Sm2Zn6Ge3 (P-62m, 11 atoms per cell, diffraction) was studied experimentally, and its conventional cell volume equals 203.3 Å³. As measured, W5Si3 (W5Si3 type, I4/mcm, Z = 4) is found to have a conventional cell volume of 458.3 Å³. As measured, C6H5HoO8 (P-1, Z = 2, 293 K, diffraction) is found to have a conventional cell volume of 406.8 Å³. Be (hexagonal, P63/mmc, 2 atoms per cell) was studied experimentally, and its conventional cell volume equals 16.26 Å³.